DFT results

## Cu3PSe3S (Cm), electrons
r2SCAN + SOC results
remark: The undoped crystal's own electrons and holes change the coefficient by 10 μV/K or more up to 10¹⁸ per cm³ at 600 K and up to 10¹⁹ at 900 K, and the second set's often at heavier doping and lower temperature too. Those values hang on the gap, and on giving electrons and holes the same relaxation time. r2SCAN usually makes a gap too narrow. HSE06 gives these bands a gap of 1.10 eV
absolute Seebeck coefficient S(T = 600 K) at doping level N = 1e+18 cm⁻³: -244 μV/K
absolute Seebeck coefficient S(T = 600 K) at doping level N = 1e+19 cm⁻³: -325 μV/K
absolute Seebeck coefficient S(T = 600 K) at doping level N = 1e+20 cm⁻³: -170 μV/K
absolute Seebeck coefficient S(T = 600 K) at doping level N = 1e+21 cm⁻³: -79 μV/K

## Li2MnSiSe4 (I-4)
mBEEF results
maximum atom-resolved spin moment: 4.425 Bohr magnetons

## BaZnGa2Al (No. 119)
r2SCAN meta-GGA results
formation enthalpy: -0.42 eV/atom

## BaLaGa2Ge2 (No. 164)
WC results
density of states within about 0.2 eV of the Fermi energy: 0.444 states/eV per atom

## ReMo3S4Se2Te2 (No. 156)
DFT-LDA results
density of states within about 0.4 eV of the Fermi energy: 0.306 states/eV per atom

## LiLa3Ge3 (No. 12)
r2SCAN meta-GGA results
volume: 25.4 Å³ per atom

## AgHBr (No. 69)
r2SCAN+rVV10 results
density-of-states mass m_d* for holes: 4.5 m_0
valence band effective density of states N_v at 300 K: 2.4e+20 cm^-3
energy separation ΔE to the next valence band: 0.00 eV

## Y2CuAu (No. 11)
phonons alone in r2SCAN, at 300 K results
electron MFP at 300 K from r²SCAN: 4.2 nm

## uranium disilicide (USi2) (No. 141)
OFR2 results
formation enthalpy: -0.30 eV/atom
experiment: formation enthalpy = -0.451 eV/atom (direct-reaction calorimetry)

## ordered Mg0.5Hg0.5S (No. 160)
DFT (PBEsol) results
formation enthalpy: -0.79 eV/atom

## ordered HfSn0.5Ge0.5O4 (No. 65), on the lattice of Hf2TiGeO8
r2SCAN meta-GGA results
theoretical band gap E_g: 2.91 eV

## ScPd2Ni (P4/mmm), spins alternating (001) planes
r2SCAN meta-GGA results
remark: doubtful: it includes the strain energy of another functional's geometry
total energy relative to the FM-initialised calculation: 17.24 meV per Ni atom

## SrNi2(AsO4)2 (No. 148)
r2SCAN+U and HSE06 results
ν of the strongest IR band: 752 cm-1
intensity of the strongest infrared line: 2314 km/mol
total IR intensity: 6477 km/mol
maximum polar LO phonon wavenumber: 926 cm-1

## KLiMoO4·H2O (No. 61)
r2SCAN meta-GGA results
density of states effective mass for electrons: 12 m_0
CB effective density of states at 300 K: 1e+21 cm^-3
E_CB2 − E_CB1: 0.00 eV
hole mass: 12 m_0
density-of-states mass m_d* for holes: 11 m_0
valence band effective density of states N_v at 300 K: 9e+20 cm^-3

## BaCaSn (Pnma)
r2SCAN + SOC results
remark: The undoped crystal's own electrons and holes change the coefficient by 10 μV/K or more up to 10¹⁹ per cm³ at 600 K and up to 10²⁰ at 900 K, and the second set's often at heavier doping and lower temperature too. Those values, of which some even have their sign reversed, hang on the gap, and on giving electrons and holes the same relaxation time. r2SCAN usually makes a gap too narrow. HSE06 gives these bands a gap of 0.57 eV
intrinsic Seebeck coefficient along the a axis at 300 K: 201 μV/K
intrinsic Seebeck coefficient along the a axis at 600 K: 59 μV/K
intrinsic Seebeck coefficient along the b axis at 300 K: -471 μV/K
intrinsic Seebeck coefficient along the b axis at 600 K: -271 μV/K
intrinsic Seebeck coefficient along the b axis at 900 K: -195 μV/K

## Ca3MgAl3Ge2 (No. 189)
r2SCAN meta-GGA results
volume-specific absorption cross-section σ_abs/V of a small sphere in H₂O (400–700 nm): 14 μm²/μm³
volume-specific absorption cross-section σ_abs/V of a small sphere in H₂O (700–1350 nm): 4.2 μm²/μm³

## CoGeS (No. 14)
r2SCAN meta-GGA results
volume: 14.3 Å³ per atom

## InAl3BiAs3 (No. 6)
DFT (PBEsol) results
volume: 26.1 Å³ per atom

## Pb on InP(110)
r2SCAN meta-GGA results
interface energy: 0.63 J/m2

## α-NaFeO2-type SrHfN2 (R-3m)
HSE06 + SOC results
Seebeck coefficient S of the undoped material at 600 K: -363 μV/K
Seebeck coefficient S of the undoped material at 900 K: -296 μV/K

## Y3AlO6 (No. 148)
r2SCAN meta-GGA results
per-axis rms displacement of Y atoms from equilibrium at 0 K: 0.034 Å
per-axis rms displacement of Al atoms from equilibrium at 0 K: 0.044 Å
per-axis rms displacement of O atoms from equilibrium at 0 K: 0.054 Å

## antimony chloride oxide (SbOCl) (No. 129)
HSE06 hybrid DFT results
theoretical smallest valence-to-conduction band gap at the same k-point: 3.720 eV

## TiRh5 (No. 65)
PET-MAD-S 1.6 (machine-learned potential) results
remark: without LO-TO splitting
highest-frequency Γ mode without LO–TO splitting: 245 cm-1

## MgZn2Ti3O8 (No. 12)
r2SCAN+U results
elastic shear modulus: 73.2 GPa
Young's modulus E: 192 GPa
Poisson's ratio σ: 0.31
density: 4.66 g/cc
bulk modulus of elasticity: 172 GPa
A_U: 0.31